Formula & Space group & Case & measured & Functional & Remark & Result \\
\hline
Ir$_{6}$NbHf & P4/mmm, No. 123 & - & - & DFT-r2SCAN & - & CIE 1976 lightness 80; CIE a* -2; colour coordinate b* -4; chroma (C*$_{ab}$) 5 \\
ZrZnGe2 & P4/mmm & (111) surface & - & the study of adsorption in HSE06 (starting from r2SCAN's structures) & - & ΔE_H* (HSE06) 0.253 eV \\
Dy$_{2}$OS$_{2}$ & P2$_{1}$/c, No. 14 & - & volume 19.29 Å³/atom (diffraction) & DFT-r2SCAN & - & mean atomic volume 19 Å^3/atom \\
NaTmGeO4 & Pnma & at 300 K & - & DFT-r2SCAN & - & frequency at 50% cumulative lattice thermal conductivity 54 cm⁻¹; frequency at 90% cumulative lattice thermal conductivity 127 cm⁻¹ \\
Sn(110) (I4$_{1}$/amd) on YGa$_{2}$(0001) (P6/mmm), lattice match 4 & - & - & - & r2SCAN+rVV10 & - & ideal work of separation 2.43 J/m²; minimum distance across the interface d$_{min}$ 3.02 angstrom; contact potential difference 0.843 eV \\
TiVP$_{3}$O$_{12}$ & R3c, No. 161 & - & - & DFT-HSE06 & - & theoretical band gap E$_{g}$ 2.6 eV \\
AuYBaTe$_{3}$ & Cmcm, No. 63 & - & - & r2SCAN+rVV10 & - & enthalpy of formation -1.5 eV/atom \\
Sn$_{2}$Ta$_{2}$S$_{7}$Se & P3m1, No. 156 & ε_[11$\bar{2}$0] = +0.75%, uniaxial & - & rVV10 & - & lowest zone-centre optic mode frequency (negative when imaginary) 17.71 cm⁻¹ \\
ZnAgLa & Pnma, No. 62 & - & - & DFT-r2SCAN & - & density of states at the Fermi level 0.59 per eV per atom \\
Zr$_{3}$GeO$_{8}$ & I$\bar{4}$2m, No. 121 & [001]–[110] shear strain: +1.5% & - & DFT-HSE06 & - & theoretical band gap E$_{g}$ 5.7 eV \\
Ir$_{12}$CoMn$_{3}$ & P4/mmm, No. 123 & - & - & DFT-r2SCAN & - & ρλ product along the least favorable axis 12.7 ×10⁻¹⁶ Ω m²; transport spin polarization -9 % \\
Co$_{2}$Sc$_{5}$ & C2/c, No. 15 & - & - & DFT-r2SCAN & - & mean Bader atomic volume of scandium 14.5 Å³; mean Bader atomic volume of cobalt 32.4 Å³ \\
Ir$_{2}$CoFe & P4/mmm, No. 123 & - & - & DFT-r2SCAN & - & DOS(E$_{F}$) (with SOC) 0.65 per eV per atom; cohesion energy calculated with SO coupling 5.56 eV/atom \\
Pt$_{12}$Fe$_{3}$Mn & P4/mmm, No. 123 & - & - & DFT-r2SCAN & - & partial DOS of Mn 3d states at E$_{F}$ per eV and Mn atom 0.32; partial DOS of Fe 3d states at E$_{F}$ per eV and Fe atom 0.40; partial DOS of Pt 5d states at E$_{F}$ per eV and Pt atom 0.81 \\
suolunite (Ca$_{2}$Si$_{2}$O$_{5}$(OH)$_{2}$·H$_{2}$O) & - & - & density 2.683 g/cm³ (suolunite) & DFT-r2SCAN & - & D$_{calc}$ 2.72 g/cc; E$_{hull}$ (compound itself excluded from the hull) -1 meV atom⁻¹; energy of cohesion 5.29 eV/atom \\
CaPb3Se4 & Cmmm & - & - & DFT-HSE06 & without LO-TO splitting & highest-frequency Γ mode without LO–TO splitting 176 cm⁻¹ \\
ZnSbF$_{6}$ & P$\bar{1}$, No. 2 & spin-restricted & - & r2SCAN+U+rVV10 & - & D$_{calc}$ 4.75 g/cc \\
Ga$_{3}$Rh$_{2}$RuSc$_{3}$ & P$\bar{6}$2m, No. 189 & - & - & DFT-r2SCAN & - & bulk elastic modulus 129 GPa \\
Sc2ZnAl2 & P4/mbm & Sn substituting for Al, 1 in 16 & - & DFT-PBEsol & - & average DOS within approximately ±0.4 eV of the Fermi level 0.526 states/eV per atom \\
Al$_{3}$NiCa & P2$_{1}$/m, No. 11 & - & - & DFT-r2SCAN & - & hyperbolic window width 0.00 eV; average interband dielectric loss factor ε″ over the 800–2500 nm band 37 \\
InPd$_{2}$Dy$_{2}$ & P4/mbm, No. 127 & - & - & DFT-r2SCAN & - & D$_{calc}$ 9.99 g/cc; E$_{hull}$ (compound itself excluded from the hull) -18 meV atom⁻¹; electronic density of states at the Fermi level N(E$_{F}$) 0.50 per eV per atom \\
Bi$_{2}$ZnCaSr & Cmc2$_{1}$, No. 36 & point defect $\mathrm{V_{Bi}}$[0], 4a site (0, 0.43, 0.51), Bi-rich conditions & - & r2SCAN+rVV10 & - & E$_{form}$ 2.8 eV \\
pyrite-type CdS$_{2}$ & - & point defect $\mathrm{Br_{S}}$ & - & r2SCAN with HSE06 band edges & - & FWHM at room temperature of the luminescence from electron capture by a centre of charge 0 0.45 eV \\
Ba6ZrS8 & Fm-3m & holes & - & HSE06+SOC & - & absolute Seebeck coefficient S(T = 300 K) at doping level N = 1e+18 cm⁻³ 661 μV/K; absolute Seebeck coefficient S(T = 300 K) at doping level N = 1e+19 cm⁻³ 464 μV/K; absolute Seebeck coefficient S(T = 300 K) at doping level N = 1e+20 cm⁻³ 275 μV/K; absolute Seebeck coefficient S(T = 300 K) at doping level N = 1e+21 cm⁻³ 109 μV/K \\
ZnCd$_{3}$O$_{4}$ & P$\bar{4}$3m, No. 215 & +1% (110) biaxial strain, out-of-plane dimension fixed & unstrained ZnCd3O4 (alloy, Fm-3m): optical gap 2.8 eV & DFT-HSE06 & - & theoretical direct gap E$_{g}$,dir 1.201 eV; strain energy E$_{s}$ 2.351 meV atom⁻¹; avg. in-plane stress (+ = tension) 2.442 GPa \\
Na$_{2}$H$_{2}$P$_{2}$O$_{7}$·6H$_{2}$O & C2/c, No. 15 & - & - & DFT-HSE06 & - & theoretical band gap E$_{g}$ 7.3 eV \\
BaAl2Si2 & P-3m1 & - & - & DFT-r2SCAN & - & C$_{abs}$/V of a small sphere in water (400–700 nm) 6.9 μm²/μm³; C$_{abs}$/V of a small sphere in water (700–1350 nm) 3.3 μm²/μm³ \\
ScRbI$_{4}$ & C2/c, No. 15 & - & - & r2SCAN+rVV10 & - & 4p-projected electron count per Rb site in the occupied bands 6.0; centroid of the occupied Rb 4p PDOS (E$_{VBM}$ = 0) -10.10 eV; 3d-projected electron count per Sc site in the occupied bands 1.6; 5p-projected electron count per I site in the occupied bands 5.4; centroid of the occupied I 5p PDOS (E$_{VBM}$ = 0) -1.35 eV \\
Ti$_{10}$Ge$_{6}$C & P$\bar{3}$1m, No. 162 & - & - & DFT-r2SCAN & - & real permittivity ε′ at 633 nm 4.3; ε″(633 nm) 18 \\
Pu$_{2}$ScLiO$_{8}$ & Cmmm, No. 65 & - & - & r2SCAN shifted to the HSE06 gap & - & RI (long-wavelength limit) 2.49; electronic part of the relative permittivity (ε$_{el}$) 6.22; real refractive index (589 nm) 3.13; zero-frequency electronic birefringence Δn(0) 0.978; birefringence at 589 nm 2.252; E$_{onset}$ (direct absorption, α = 1/μm) 2.37 eV \\
PtRh$_{9}$Ru$_{2}$ & P4/mmm, No. 123 & - & - & DFT-r2SCAN & - & enthalpy of formation 0.0 eV/atom \\
CaSc3Pd4 & P4/mmm & - & - & DFT-r2SCAN & - & C$_{abs}$/V of a small sphere in water (400–700 nm) 35 μm²/μm³; C$_{abs}$/V of a small sphere in water (700–1350 nm) 5.2 μm²/μm³ \\